crystal	space group	case	observed	theory	remark	result
SnPt₄Mn₂Mg	Cmmm	-	-	DFT (PBE)	-	mass per unit volume 13.47 g/cm3; energy relative to the most stable decomposition products 74 meV per atom; cohesive energy E_c 4.84 eV/atom; N(E_F) 0.28 per eV per atom
B2 IrSc	-	-	-	DFT (r2SCAN)	-	spin polarization of the current (negative for minority spin) 0.0 %
MoVNaO₆	Cm	-	-	DFT (r2SCAN)	-	heat of formation -2.3 eV/atom
B2 AlRu	Pm3̄m	-	-	DFT (PBEsol)	doubtful	⟨v_F⟩ 5.591 10⁵ m/s
AcCl₂F	P6₃/mmc	-	-	r²SCAN+rVV10	-	theoretical smallest direct bandgap minus fundamental bandgap of an isolated layer 0.10 eV; monolayer ionization potential 8.57 eV; vacuum level difference across the freestanding monolayer 0.00 eV; theoretical band gap increase from bulk to freestanding monolayer 0.79 eV; 2D magnetization M_2D of a freestanding layer 0 μB per nm²
NaBO₂	P2₁/c	-	-	hybrid DFT (HSE06)	-	theoretical energy band gap 6.0 eV
Bi2CoFeO6	Pmn21	-	-	r²SCAN+U	-	mass per unit volume 7.82 g/cm3; energy relative to the most stable decomposition products 29 meV per atom
W3Nb	Pm-3m	-	-	PET-OMat-S (machine-learned potential)	-	wavenumber of the lowest-lying optical phonon at the Brillouin zone centre (negative if imaginary) 82.95 cm⁻¹
KGa5Sn8O16	I-4	-	-	DFT (r2SCAN)	-	net magnetic moment μ 0.0 μ_B/atom
ZnSrSbF	P4/nmm	-	-	PET-OMAD-S (machine-learned potential)	-	wavenumber of the lowest-lying optical phonon at the Brillouin zone centre (negative if imaginary) 52.96 cm⁻¹
GaAlF4	C2/c	-	-	r²SCAN+rVV10	-	volume per atom 12 Å³/atom
Ir₃CoHf₄Sb₄	P4̄3m	Sn_{Sb} center, site fraction 1/8	-	DFT (PBEsol)	-	theoretical maximum gap around the Fermi energy 1.126 eV; theoretical energy gap between occupied and unoccupied states 0.000 eV
ZrP	Fm3̄m	at p = 7.5 GPa	-	optB88-vdW	without LO-TO splitting	highest-frequency Γ mode without LO–TO splitting 342 cm⁻¹
SnZr	F4̄3m	-	-	r²SCAN+rVV10	-	theoretical Kane energy at the minimum direct band gap 0.00 eV
Nb₂ZrC₃	P3̄m1	-	-	DFT (PBE)	-	density of states within about 0.2 eV of the Fermi energy 0.312 states/eV per atom
FeBa₃O₅	I4/mcm	-	-	DFT (PBE)	-	largest atomic magnetic moment 2.64 Bohr magnetons; μ_0M 0.00 T; Fermi-level spin polarization magnitude 0.0 %; magnetic energy difference ΔE = E_other − E_FM (lowest-energy other order) -5 meV per magnetic atom
SnAc₂Te₄Se₃	Ama2	-	-	r²SCAN+rVV10	-	mass per unit volume 7.12 g/cm3; energy relative to the most stable decomposition products 6 meV per atom; cohesive energy E_c 4.19 eV/atom; N(E_F) 0.16 per eV per atom
HfNbC2	P4/mmm	-	-	DFT (PBE)	-	wavenumber of the lowest-lying optical phonon at the Brillouin zone centre (negative if imaginary) 185.8 cm⁻¹
1T-NbTe₂	P3̄m1	-	-	DFT (PBEsol)	-	wavenumber of the lowest-lying optical phonon at the Brillouin zone centre (negative if imaginary) 111.1 cm⁻¹
ZrVC2	P4/mmm	-	-	DFT (PBEsol)	-	density of states within about 0.2 eV of the Fermi energy 0.469 states/eV per atom; ⟨v_F⟩ 4.042 10⁵ m/s; shear modulus (VRH average) 182.2 GPa; modulus of elasticity (Hill average) 442.8 GPa; elastic stiffness constant C11 491.2 GPa; elastic stiffness constant C12 168.1 GPa
Y₂CI₂	P3̄m1	-	-	r²SCAN+rVV10	-	net magnetic moment μ 0.0 μ_B/atom
Ru₂CuSr₃O₉	C2/c	-	-	hybrid DFT (HSE06)	-	theoretical energy band gap 2.2 eV
ZnAs	F4̄3m	-	-	r²SCAN+rVV10	-	heat of formation 0.0 eV/atom
VRh₂Sb	I4/mmm	-	-	DFT (r2SCAN)	-	bulk modulus K 200 GPa
hcp Re	P63/mmc	-3% biaxial strain in the (10-10) plane	-	PET-MAD-S 1.6 (machine-learned potential)	-	wavenumber of the lowest-lying optical phonon at the Brillouin zone centre (negative if imaginary) 136.4 cm⁻¹
SnI₂O₆F₂	P2₁	-	band gap 4.08 eV	hybrid DFT (HSE06)	-	theoretical energy band gap 5.0 eV
BaF₂	P6₃/mmc	-	BaF2 (CaF2 type, Fm-3m): density 4.893 g/cm³; BaF2 (fluorite, Fm-3m): cohesive energy 5.29 eV per atom	r²SCAN+rVV10	-	mass per unit volume 5.91 g/cm3; energy relative to the most stable decomposition products 70 meV per atom; cohesive energy E_c 5.49 eV/atom
AuK₂As	Cmcm	-	-	hybrid DFT (HSE06)	-	volume per atom 30 Å³/atom
AlGa2As3	P3m1	(11-20) surface, 4.0 Å film	-	DFT-LDA	-	surface electron affinity 3.7 eV
GaInSc₂O₆	P3̄m1	biaxially strained by +1.6% in the (0001) plane	-	PW91	-	hole effective mass m_h* harmonically averaged over directions 0.643 m_e
w-InN	-	biaxially strained by -0.8% in the (0001) plane	unstrained InN (P63mc): Debye temperature 674 K (300 K)	DFT (PBEsol)	-	elastic-constant Debye temperature T_D 372.2 K
AgLiCs₂Po₂	P4̄m2	-	-	r²SCAN+rVV10	-	bulk modulus K 19 GPa